First-principles data

orthorhombic CoGe2 [#64] by DFT (r2SCAN) -> zero-point lattice expansion ΔV/V 0.54 % of volume, V(300 K) 14.30 Å^3/atom, density at 300 K 7.90 g/cc, static bulk modulus 143 GPa, K(T = 0 K) 140 GPa, K(T = 300 K) 136 GPa; vs lab value: CoGe2 (face-centered orthorhombic): density = 7.5 g/cm³
face-centered cubic Pt by DFT (r2SCAN) -> zero-point lattice expansion ΔV/V 0.24 % of volume, V(300 K) 15.43 Å^3/atom, density at 300 K 20.99 g/cc, static bulk modulus 270 GPa, K(T = 0 K) 267 GPa, K(T = 300 K) 258 GPa; vs lab value: volume = 15.08 Å³/atom (diffraction), density = 21450 kg/m³, or 21.45 g/cm³ (cubic, 293 K), bulk modulus = 278.3 GPa (300 K)